Computed values

Task: estimate the LDA result for BeSnS2 (P3m1).
Answer: volume 20.8 A^3/atom

Task: estimate the r²SCAN+rVV10 result for ordered CsSnBr0.5Cl2.5 (P21/c).
Answer: volume 34.0 A^3/atom

Q: What does r²SCAN+rVV10 give for KOH·2H2O (P42mc)?
A: The formation energy is -1.22 eV/atom.
Experimentally, KOH(H2O)2 (phase not stated) has a formation enthalpy of -251.2 kcal/mol (298.15 K).

Q: What does r²SCAN+rVV10 give for KGeSb (P63mc)?
A: The volume is 31.5 A^3/atom.

Task: estimate the PBE result for thallium lead iodide (TlPbI3) (Cmcm).
Answer: volumetric mass density 6.03 g/cm3, energy relative to the most stable decomposition products 11 meV/atom and energy of cohesion 2.44 eV/atom
In experiments on TlPbI3 (Cmcm), the density is 6.6 g/cm³ (measured density).

Q: What does HSE06 give for β-TeI (C2/m)?
A: The calculated electronic band gap is 1.26 eV.
Experiment gives it a band gap of 0.78 eV (β, single crystal, thermal gap from conductivity, electrical conductivity vs temperature).

Task: estimate the r²SCAN+rVV10 result for RaBiO2Br (Cmcm).
Answer: formation energy -2.13 eV/atom

Task: estimate the r2SCAN result for La3Cd2Al7 (R-3m).
Answer: volumetric mass density 5.24 g/cm3, energy of cohesion 3.68 eV/atom and DOS at the Fermi level 0.29 per eV per atom

Q: What does PBEsol+D3(BJ) give for ZnO (F-43m) (-4.5% uniaxial strain along [111])?
A: The volume is 11.4 A^3/atom.
When unstrained ZnO (P63mc) is measured, the volume is 11.80 Å³/atom (diffraction).

Q: What does PBE give for a (010)-oriented surface of titanium dioxide (TiO2) (Pnma) (t_film = 7.5 Å)?
A: The specific surface energy is 0.35 J/m².
In the lab, TiO2 (rutile, P42/mnm) shows a mean surface energy of 2.2 J/m² (surface enthalpy).

Q: What does a calculation of masses (PBEsol's bands fitted to HSE06's, with spin-orbit coupling) give for zirconium dichloride (ZrCl2) (P63/mmc)?
A: The avg. mh* at the HSE06 level is 0.63 m_0, the HSE06 hole complexity factor is 3.6, the HSE06 hole DOS mass is 1.50 m_0, the HSE06 hole effective mass along the lightest direction is 0.43 m_0, the HSE06-calculated hole mass mh along the highest-mass direction is 9.57 m_0 and the minimum vertical separation between the two highest valence bands near the VBM (HSE06) is 0.04 eV.

Task: estimate the PBE result for Cr2Os (Fd-3m).
Answer: formation energy 0.02 eV/atom

Task: estimate the the Bethe-Salpeter equation (on r²SCAN's bands) result for Rb3H2(OH) (Pm).
Answer: Bethe-Salpeter binding energy Eb of the first singlet exciton 1.082 eV, E(first bright exciton) − E(S1) 0.000 meV, energy difference ΔE between the first non-dark singlet state and the lowest singlet state 0.000 meV, total oscillator strength f_tot of the first bright exciton 2.68 per nm³ and exciton singlet–triplet splitting 456.8 meV

Task: estimate the r2SCAN result for ordered Si0.5Sn0.5 (P-6m2) (under biaxial strain of +2.25% in the (0001) plane).
Answer: volume 28.2 A^3/atom

Q: What does PBE0 give for tetragonal barium cyanamide?
A: The Eg (PBE0) is 4.55 eV.

Task: estimate the PBE result for Pd6Ga2Si (P-62m).
Answer: formation energy -0.65 eV/atom

Task: estimate the PBE result for ZrNi (I4/m) (NSP calculation).
Answer: volumetric mass density 7.53 g/cm3, energy of cohesion 5.85 eV/atom and DOS at the Fermi level 1.17 per eV per atom
In experiments on ZrNi (B33 (CrB type), Cmcm), the cohesive energy is 5.88 eV per atom.

Task: estimate the SevenNet-l3i5 (machine-learned potential) result for SiTeO4 (Cmmm).
Answer: formation energy -1.54 eV/atom

Q: What does PBEsol give for RhVSe4 (P-42m)?
A: The magnetic moment per atom is 0.00 μ_B/atom.

Task: estimate the r²SCAN+U result for crednerite CuMnO2.
Answer: volumetric mass density 5.40 g/cm3 and energy relative to the most stable decomposition products -20 meV/atom
In experiments on CuMnO2 (C2/m), the density is 5.49 g/cm³ (crednerite, calculated from cell).

Task: estimate the r²SCAN+rVV10 result for Ba2PdUO6 (C2/m).
Answer: shear modulus 22.4 GPa and E-modulus 62.5 GPa

Task: estimate the r²SCAN+rVV10 result for Mn3SnTe4 (R-3m).
Answer: formation energy -0.46 eV/atom

Q: What does optB88-vdW give for a free-standing 2D crystal of vanadium diselenide (VSe2) (uniaxial strain εxx = -0.5%, x ∥ shortest lattice vector) (remark: not the ground state)?
A: The workfunction is 5.21 eV.

Task: estimate the PET-OMat-S (machine-learned potential) result for GaInBP3 (P3m1).
Answer: bulk modulus B0 80 GPa